Simulation summary

| Formula | Space group | Case | Functional | Atomic volume [Å³/atom] | measured |
|---|---|---|---|---|---|
| BiCrI₆ | C2, monoclinic | - | r²SCAN+rVV10 | 39.1 | - |
| 9R-BaGeO3 | R-3m | - | HSE06 | 13.0 | - |
| Zn₂RhAl₃ | R-3m, rhombohedral | at a pressure of 10 GPa | BLYP | 15.2 | - |
| TiMoSi₆C₈ | R3m, rhombohedral | at a pressure of 20 GPa | r2SCAN | 10.2 | - |
| CdSnAsSb | R3m, rhombohedral | +1.5% [0001] uniaxial strain | PET-OMat-S (machine-learned potential) | 33.3 | - |
| BaPdAgIn | R3m, rhombohedral | - | MACE-MPA-0 (machine-learned potential) | 28.3 | - |
| SrScAu₂Ga₂ | P-3m1, trigonal | - | r2SCAN | 21.6 | - |
| Rb₂RhTe₃O₁₂ | R-3m, rhombohedral | - | r2SCAN | 14.4 | - |
| Cs6InAs3 | P21/m | - | r²SCAN+rVV10 | 39.0 | volume = 39.83 Å³/atom (diffraction) |
| Y5As4S | Immm | - | r2SCAN | 24.0 | - |
| LiBiSiO4 | Pnma | - | HSE06 | 12.6 | - |
| Cd₂Mn₃O₈ | C2/m, monoclinic | - | r²SCAN+U | 11.3 | volume = 11.22 Å³/atom (diffraction) |